DFT results

With r²SCAN, we obtain for Ga<sub>2</sub>MgLa<sub>3</sub> in P-3m1, No. 164 a volume of 28.1 Å³/atom.
With HSE, we obtain for La8P4Se2S in C2/m (-2.4% uniaxial strain along [010]) a volume of 28.4 Å³/atom.
With r2SCAN+rVV10, we obtain for ZnMg<sub>2</sub>Te<sub>3</sub> in Cc, No. 9 a volume of 31.6 Å³/atom.
Calculations on columbium (Nb) in Fddd, No. 70 with MEAM (force field) (remark: doubtful: it relaxed to a cell whose proportions differ from the given one's by over 8%) yield a volume of 18.0 Å³/atom. When Nb (Im-3m) is measured, the volume is 18.56 Å³/atom (diffraction).
With r2SCAN+rVV10, we obtain for C<sub>14</sub>H<sub>26</sub>N<sub>4</sub> in P-1, No. 2 a volume of 7.7 Å³/atom. In experiments on it, the volume is 8.18 Å³/atom (150 K, diffraction).
Calculations on Pd<sub>2</sub>TiMg in P4/mmm, No. 123 with r²SCAN yield a volume of 16.0 Å³/atom.
Calculations on Cd2HgSe3 in Cm with LDA yield a volume of 27.7 Å³/atom.
Calculations on V<sub>4</sub>TaZr<sub>3</sub>Ge<sub>4</sub> in I4mm, No. 107 with HISS yield a volume of 16.1 Å³/atom.
Calculations on NiCaSi<sub>3</sub> in Cmmm, No. 65 with PET-OMat-S (machine-learned potential) yield a volume of 16.9 Å³/atom.
Calculations on Au<sub>2</sub>GeSb in R-3m, No. 166 with r²SCAN yield a volume of 21.1 Å³/atom.
Calculations on Fe<sub>3</sub>As in Pm-3n, No. 223 with GGA-PBEsol yield a volume of 11.6 Å³/atom.
With r2SCAN+D3(BJ)-ATM, we obtain for TaRb<sub>3</sub>Se<sub>2</sub>Po<sub>2</sub> in Fmm2, No. 42 a volume of 40.7 Å³/atom.